Computed values

## TiVTc2 (P4/mmm)
r²SCAN with the coupling to phonons results
γ (r2SCAN, with SOC correction if any): 8.24 mJ/(mol K²)

## platinum disulfide (P-3m1), temperature: 300
r²SCAN+rVV10 results
lattice thermal conductivity along [001] at 300 K obtained by solving the BTE with r2SCAN force constants: 4.51 W/mK
measured: PtS2 (P-3m1): thermal conductivity = 85.6 W/(m K) (film, 4 nm, in the basal plane, 295 K, optothermal Raman)

## VCuZnAl (P4mm)
r²SCAN results
calculated band gap: 0.00 eV

## monoclinic TaAs2(20-1)/cubic LaPb3(100)
r²SCAN+rVV10 results
separation work: 2.00 J m-2
shortest distance across the interface: 2.93 Å
contact potential difference: 1.81 eV